First-principles data

RbCrSe2 (#15) by SevenNet-0 (machine-learned potential) => VRH shear modulus G 4.02 GPa, E_VRH 10.76 GPa, Γ-point frequency of the computational cell's topmost phonon branch 297.2 cm-1, Poisson's ratio (Hill) 0.339, longitudinal wave velocity of the polycrystalline aggregate 2.110 km s⁻¹, transverse elastic wave velocity in the polycrystal 1.042 km s⁻¹
ordered InP0.4As0.6 (#160) by PET-MAD-S 1.6 (machine-learned potential) => VRH shear modulus G 26.01 GPa, E_VRH 68.08 GPa, C11 100.1 GPa, C12 41.74 GPa, C13 35.52 GPa, C33 108.0 GPa
ScAl5N6 (#115) by GGA-PBEsol => VRH shear modulus G 84.74 GPa, E_VRH 221.3 GPa, C11 365.1 GPa, C12 50.02 GPa, C13 153.3 GPa
NbAu4 (#87) by PET-OMat-S (machine-learned potential) => VRH shear modulus G 32.13 GPa, E_VRH 89.90 GPa, C11 176.0 GPa, C12 128.3 GPa, C13 137.5 GPa, C33 174.8 GPa
FrLuS2 (#166) by HSE => VRH shear modulus G 28.20 GPa, E_VRH 70.03 GPa, C11 86.44 GPa, C12 23.22 GPa, C13 23.14 GPa, C33 95.06 GPa
BaZnGe (P-6m2) by PET-OMat-S (machine-learned potential) => VRH shear modulus G 24.46 GPa, E_VRH 60.50 GPa, C11 78.47 GPa, C12 24.91 GPa, C13 18.48 GPa, C33 66.39 GPa
Cr3Ni5 (#65) by PET-OMat-S (machine-learned potential) => VRH shear modulus G 95.23 GPa, E_VRH 239.3 GPa, Poisson's ratio (Hill) 0.257, longitudinal wave velocity of the polycrystalline aggregate 5.903 km s⁻¹, transverse elastic wave velocity in the polycrystal 3.377 km s⁻¹, Debye temperature derived from elastic moduli 499.7 K
Sr2SeS2 (C2/m) by PET-MAD-S 1.6 (machine-learned potential) => VRH shear modulus G 11.51 GPa, E_VRH 31.93 GPa, Poisson's ratio (Hill) 0.387, longitudinal wave velocity of the polycrystalline aggregate 4.023 km s⁻¹, transverse elastic wave velocity in the polycrystal 1.725 km s⁻¹, Debye temperature derived from elastic moduli 192.7 K
La3As2Sb (P-3m1) by MACE-MPA-0 (machine-learned potential) => VRH shear modulus G 37.45 GPa, E_VRH 92.31 GPa, C11 102.4 GPa, C12 28.28 GPa, C13 39.78 GPa, C33 97.25 GPa
Ni2AuAg (#225) by HSE (remark: doubtful: the run may have ended in a false, metastable or unconverged electronic or spin state) => VRH shear modulus G 106.5 GPa, E_VRH 268.7 GPa, C11 222.3 GPa, C12 170.7 GPa, C44 244.8 GPa
CaWSeO3 (#1) by GGA-PBEsol => VRH shear modulus G 20.95 GPa, E_VRH 56.30 GPa, Γ-point frequency of the computational cell's topmost phonon branch 887.7 cm-1, Poisson's ratio (Hill) 0.343, longitudinal wave velocity of the polycrystalline aggregate 3.907 km s⁻¹, transverse elastic wave velocity in the polycrystal 1.908 km s⁻¹
Al4As3Bi (P-43m) by r²SCAN => VRH shear modulus G 39.19 GPa, E_VRH 98.22 GPa, C11 102.2 GPa, C12 48.34 GPa, C44 50.37 GPa
Nb4PdIn (Cmmm) by PET-OMAD-S (machine-learned potential) => VRH shear modulus G 46.59 GPa, E_VRH 126.9 GPa, Poisson's ratio (Hill) 0.362, longitudinal wave velocity of the polycrystalline aggregate 4.780 km s⁻¹, transverse elastic wave velocity in the polycrystal 2.222 km s⁻¹, Debye temperature derived from elastic moduli 287.6 K
RbKP2F8 (#5) by GGA-PBEsol => VRH shear modulus G 4.58 GPa, E_VRH 12.41 GPa, Poisson's ratio (Hill) 0.356, longitudinal wave velocity of the polycrystalline aggregate 2.775 km s⁻¹, transverse elastic wave velocity in the polycrystal 1.312 km s⁻¹
V4PdAu3Ni16 (#215) by PET-OMat-S (machine-learned potential) => VRH shear modulus G 92.79 GPa, E_VRH 239.2 GPa, Γ-point frequency of the computational cell's topmost phonon branch 425.7 cm-1, mixing energy relative to VPdNi4 and VAuNi4 in the F-43m structure -2.008 meV/atom, Poisson's ratio (Hill) 0.289, longitudinal wave velocity of the polycrystalline aggregate 5.465 km s⁻¹
Pb2LaBiO6 (#12), on the lattice of Ba2LaBiO6 by GGA-PBEsol => VRH shear modulus G 28.22 GPa, E_VRH 74.74 GPa, Poisson's ratio (Hill) 0.324, longitudinal wave velocity of the polycrystalline aggregate 3.571 km s⁻¹, transverse elastic wave velocity in the polycrystal 1.821 km s⁻¹
ScRu2RhB2 (Cmmm) by PET-OMat-S (machine-learned potential) => VRH shear modulus G 108.4 GPa, E_VRH 279.3 GPa, Poisson's ratio (Hill) 0.289, longitudinal wave velocity of the polycrystalline aggregate 6.726 km s⁻¹, transverse elastic wave velocity in the polycrystal 3.665 km s⁻¹, Debye temperature derived from elastic moduli 521.0 K
Ni6CuAu (#13), 2 + 2 superlattice by MACE-MPA-0 (machine-learned potential) => VRH shear modulus G 72.40 GPa, E_VRH 190.9 GPa, Poisson's ratio (Hill) 0.318, longitudinal wave velocity of the polycrystalline aggregate 5.047 km s⁻¹, transverse elastic wave velocity in the polycrystal 2.606 km s⁻¹, Debye temperature derived from elastic moduli 380.1 K
Li2Tl2STe3 (#5) by MACE-MPA-0 (machine-learned potential) => VRH shear modulus G 8.87 GPa, E_VRH 23.75 GPa, Poisson's ratio (Hill) 0.338, longitudinal wave velocity of the polycrystalline aggregate 2.566 km s⁻¹, transverse elastic wave velocity in the polycrystal 1.270 km s⁻¹, Debye temperature derived from elastic moduli 134.2 K
RaHfO3 (#221) by GGA-PBEsol => VRH shear modulus G 105.5 GPa, E_VRH 261.4 GPa, C11 324.6 GPa, C12 88.11 GPa, C44 97.74 GPa
ordered NbW0.5Mo0.5 (#225) by PET-MAD-S 1.6 (machine-learned potential) => VRH shear modulus G 57.72 GPa, E_VRH 153.7 GPa, C11 240.2 GPa, C12 108.2 GPa, C44 52.78 GPa, Poisson's ratio (Hill) 0.332
FrInTe2 (P63/mmc) by PET-MAD-S 1.6 (machine-learned potential) => VRH shear modulus G 12.85 GPa, E_VRH 33.53 GPa, C11 41.25 GPa, C12 22.85 GPa, C13 17.36 GPa, C33 61.89 GPa
SrMgPF (#129) by r2SCAN+rVV10 => VRH shear modulus G 35.74 GPa, E_VRH 89.20 GPa, C11 131.8 GPa, C12 18.96 GPa, C13 38.22 GPa
ScVO3 (#161) by MACE-MPA-0 (machine-learned potential) => VRH shear modulus G 71.17 GPa, E_VRH 188.7 GPa, Γ-point frequency of the computational cell's topmost phonon branch 689.3 cm-1, mixing energy relative to V2O3 and Sc2O3 in the R-3c structure -1.183 meV/atom, Poisson's ratio (Hill) 0.325, longitudinal wave velocity of the polycrystalline aggregate 8.062 km s⁻¹
AuSbTe (C2/c) by GGA-PBEsol (remark: doubtful: it relaxed to a cell whose proportions differ from the given one's by over 8%) => VRH shear modulus G 23.50 GPa, E_VRH 59.11 GPa, Poisson's ratio (Hill) 0.257, longitudinal wave velocity of the polycrystalline aggregate 2.747 km s⁻¹, transverse elastic wave velocity in the polycrystal 1.570 km s⁻¹, Debye temperature derived from elastic moduli 175.5 K
CuCo3Pt2 (P2/m) by PET-OMat-S (machine-learned potential) => VRH shear modulus G 87.70 GPa, E_VRH 226.1 GPa, Poisson's ratio (Hill) 0.289, longitudinal wave velocity of the polycrystalline aggregate 4.669 km s⁻¹, transverse elastic wave velocity in the polycrystal 2.543 km s⁻¹, Debye temperature derived from elastic moduli 360.4 K
SrNbNO2 (#108) by GGA-PBEsol => VRH shear modulus G 89.38 GPa, E_VRH 219.0 GPa, C11 280.2 GPa, C12 82.93 GPa, C13 85.14 GPa, C33 164.5 GPa
wurtzite zinc telluride by PET-OMat-S+D3(BJ) (machine-learned potential) => VRH shear modulus G 20.46 GPa, E_VRH 53.94 GPa, C11 78.59 GPa, C12 41.09 GPa, C13 26.39 GPa, C33 100.3 GPa [expt.: ZnTe (F-43m): shear modulus 23.4 GPa, Young's modulus 60 GPa (polycrystal, 298 K)]
CaH2S2 (#164), on the lattice of SrH2S2 by r2SCAN+rVV10 => VRH shear modulus G 7.95 GPa, E_VRH 18.70 GPa, C11 31.92 GPa, C12 12.20 GPa, C13 1.18 GPa
NbRuAs (#216) by LDA => VRH shear modulus G 73.13 GPa, E_VRH 196.7 GPa, C11 290.1 GPa, C12 172.3 GPa, C44 84.52 GPa
RbPuCO5 (#194) by r²SCAN (remark: doubtful) => VRH shear modulus G 25.41 GPa, E_VRH 61.41 GPa, C11 125.2 GPa, C12 45.06 GPa, C13 16.26 GPa, C33 23.18 GPa
HfO2 (P42/nmc), at 5 GPa by PET-OMAD-S (machine-learned potential) => VRH shear modulus G 93.26 GPa, E_VRH 244.6 GPa, C11 419.7 GPa, C12 244.4 GPa, C13 81.08 GPa, C33 345.8 GPa [expt.: HfO2 (P21/c) at ambient pressure: shear modulus 109.2 GPa (powder, sonic resonance at room temperature), Young's modulus 283.6 GPa (powder, sonic resonance at room temperature)]